According to r²SCAN, dicalcium ferrite (No. 62) has a rigidity modulus μ of the isotropic aggregate of 58.6 GPa, a Young's modulus of a randomly oriented polycrystal of 154 GPa, a Poisson's ratio (polycrystalline average) of 0.314, a stiffness matrix element C11 of 209 GPa, a stiffness matrix element C12 of 95.1 GPa and a stiffness matrix element C13 of 96.1 GPa.
At the r²SCAN+rVV10 level, PrRu4P12 (Im-3) shows a rigidity modulus μ of the isotropic aggregate of 112 GPa, a Young's modulus of a randomly oriented polycrystal of 278 GPa, a Poisson's ratio (polycrystalline average) of 0.240, a stiffness matrix element C11 of 325 GPa, a stiffness matrix element C12 of 105 GPa and a stiffness matrix element C13 of 105 GPa.
According to vdW-DF2, hexagonal rhenium diboride (No. 194) has a rigidity modulus μ of the isotropic aggregate of 246 GPa, a Young's modulus of a randomly oriented polycrystal of 580 GPa, a Poisson's ratio (polycrystalline average) of 0.178, a stiffness matrix element C11 of 584 GPa, a stiffness matrix element C12 of 122 GPa and a stiffness matrix element C13 of 105 GPa. Experiment gives it a shear modulus of 273 GPa (hexagonal ReB2 type, 295 K, resonant ultrasound spectroscopy), a Young's modulus of 712 GPa, a Poisson's ratio of 0.21 (hexagonal ReB2 type, 295 K, resonant ultrasound spectroscopy), a C11 of 674 GPa (hexagonal ReB2 type, 295 K, resonant ultrasound spectroscopy), a C12 of 192 GPa (hexagonal ReB2 type, 295 K, resonant ultrasound spectroscopy) and a C13 of 185 GPa (295 K, resonant ultrasound spectroscopy).
At the MS2 level, ErPdSb (F-43m) shows a rigidity modulus μ of the isotropic aggregate of 52.1 GPa, a Young's modulus of a randomly oriented polycrystal of 134 GPa, a Poisson's ratio (polycrystalline average) of 0.285, a stiffness matrix element C11 of 166 GPa, a stiffness matrix element C12 of 72.2 GPa and a stiffness matrix element C13 of 72.2 GPa. In the lab, it shows a Young's modulus of 123 GPa (half-Heusler, polycrystal, PEM).
At the r²SCAN+D4 level, w-aluminum nitride shows a rigidity modulus μ of the isotropic aggregate of 133 GPa, a Young's modulus of a randomly oriented polycrystal of 331 GPa, a Poisson's ratio (polycrystalline average) of 0.242, a stiffness matrix element C11 of 413 GPa, a stiffness matrix element C12 of 141 GPa and a stiffness matrix element C13 of 108 GPa. Experiment gives it a shear modulus of 135 GPa (isotropic average of measured elastic constants), a Young's modulus of 320 GPa (ceramic, hot isostatically pressed), a Poisson's ratio of 0.25 (ceramic, 298 K), a C11 of 410 GPa, a C12 of 149 GPa (wurtzite, 298 K) and a C13 of 100 GPa.
According to vdW-DF2, 1T-titanium diselenide has a rigidity modulus μ of the isotropic aggregate of 16.8 GPa, a Young's modulus of a randomly oriented polycrystal of 42.4 GPa, a Poisson's ratio (polycrystalline average) of 0.259, a stiffness matrix element C11 of 94.9 GPa, a stiffness matrix element C12 of 23.0 GPa and a stiffness matrix element C13 of 10.3 GPa. Experiment gives it a C11 of 120 GPa and a C12 of 42 GPa.
At the revTPSS level, hcp ruthenium (No. 194) shows a rigidity modulus μ of the isotropic aggregate of 220 GPa, a Young's modulus of a randomly oriented polycrystal of 545 GPa, a Poisson's ratio (polycrystalline average) of 0.240, a stiffness matrix element C11 of 636 GPa, a stiffness matrix element C12 of 206 GPa and a stiffness matrix element C13 of 188 GPa. In the lab, Ru (P63/mmc) shows a shear modulus of 170 GPa (hcp, 298 K, annealed), a Young's modulus of 413.8 GPa (hcp), a Poisson's ratio of 0.25 (hcp, 298 K, annealed), a C11 of 576.3 GPa, a C12 of 187.4 GPa (hexagonal, single crystal, 293 K, ultrasonic) and a C13 of 167.4 GPa (hexagonal, single crystal, 293 K, ultrasonic).
According to vdW-DF2, manganese bismuth telluride (No. 166) has a rigidity modulus μ of the isotropic aggregate of 11.7 GPa, a Young's modulus of a randomly oriented polycrystal of 30.2 GPa, a Poisson's ratio (polycrystalline average) of 0.292, a stiffness matrix element C11 of 48.7 GPa, a stiffness matrix element C12 of 22.6 GPa and a stiffness matrix element C13 of 14.8 GPa.
According to PBEsol, rock-salt AgCl (Fm-3m) has a rigidity modulus μ of the isotropic aggregate of 7.73 GPa, a Young's modulus of a randomly oriented polycrystal of 22.2 GPa, a Poisson's ratio (polycrystalline average) of 0.435, a stiffness matrix element C11 of 77.2 GPa, a stiffness matrix element C12 of 46.3 GPa and a stiffness matrix element C13 of 46.3 GPa. Experiment gives it a shear modulus of 8.03 GPa (isotropic average of measured elastic constants), a Young's modulus of 20 GPa, a Poisson's ratio of 0.41 (cerargyrite), a C11 of 60 GPa (single crystal, 298 K) and a C12 of 36.1 GPa (single crystal).
According to revTPSS, antiferroelectric potassium cyanide has a rigidity modulus μ of the isotropic aggregate of 5.49 GPa, a Young's modulus of a randomly oriented polycrystal of 14.6 GPa and a Poisson's ratio (polycrystalline average) of 0.332.
According to LAK, YAB (YAB) (No. 155) has a rigidity modulus μ of the isotropic aggregate of 93.8 GPa, a Young's modulus of a randomly oriented polycrystal of 244 GPa, a Poisson's ratio (polycrystalline average) of 0.302, a stiffness matrix element C11 of 419 GPa, a stiffness matrix element C12 of 209 GPa and a stiffness matrix element C13 of 97.5 GPa. Experiment gives it a C11 of 404.7 GPa (295 K, ultrasonic pulse-echo), a C12 of 211.4 GPa (295 K, ultrasonic pulse-echo) and a C13 of 97.5 GPa (295 K, ultrasonic pulse-echo).
According to r²SCAN+D4, akimotoite (magnesium metasilicate) has a rigidity modulus μ of the isotropic aggregate of 137 GPa, a Young's modulus of a randomly oriented polycrystal of 339 GPa, a Poisson's ratio (polycrystalline average) of 0.238, a stiffness matrix element C11 of 471 GPa, a stiffness matrix element C12 of 154 GPa and a stiffness matrix element C13 of 83.5 GPa. Experiment gives it a shear modulus of 132 GPa (ilmenite structure, 298 K, isotropic average), a Poisson's ratio of 0.24 (akimotoite), a C11 of 472 GPa (ilmenite, single crystal), a C12 of 168 GPa (ilmenite, single crystal) and a C13 of 70 GPa (ilmenite structure, 298 K). Experiment gives MgSiO3 (phase not stated) a Young's modulus of 90 GPa (ceramic).
At the r²SCAN+rVV10 level, cadmium silicon phosphide (No. 122) shows a rigidity modulus μ of the isotropic aggregate of 42.1 GPa, a Young's modulus of a randomly oriented polycrystal of 109 GPa, a Poisson's ratio (polycrystalline average) of 0.289, a stiffness matrix element C11 of 129 GPa, a stiffness matrix element C12 of 61.4 GPa and a stiffness matrix element C13 of 69.6 GPa.
At the PBEsol level, titanium(III) oxychloride (No. 59) shows a rigidity modulus μ of the isotropic aggregate of 19.0 GPa, a Young's modulus of a randomly oriented polycrystal of 44.7 GPa, a Poisson's ratio (polycrystalline average) of 0.179, a stiffness matrix element C11 of 135 GPa, a stiffness matrix element C12 of -2.4 GPa and a stiffness matrix element C13 of 2.3 GPa.
According to r²SCAN+D3, α-BiB3O6 (C2) has a rigidity modulus μ of the isotropic aggregate of 35.8 GPa, a Young's modulus of a randomly oriented polycrystal of 88.2 GPa, a Poisson's ratio (polycrystalline average) of 0.230, a stiffness matrix element C11 of 237 GPa, a stiffness matrix element C12 of 67.7 GPa and a stiffness matrix element C13 of 71.1 GPa.
According to BLYP, potassium lead chloride (No. 14) has a rigidity modulus μ of the isotropic aggregate of 4.84 GPa, a Young's modulus of a randomly oriented polycrystal of 12.2 GPa, a Poisson's ratio (polycrystalline average) of 0.261, a stiffness matrix element C11 of 7.0 GPa, a stiffness matrix element C12 of 4.9 GPa and a stiffness matrix element C13 of 6.9 GPa. Measurements on it find a shear modulus of 11.1 GPa (G55, approximate) and a Young's modulus of 27 GPa (single crystal, E3, along axis 3, approximate).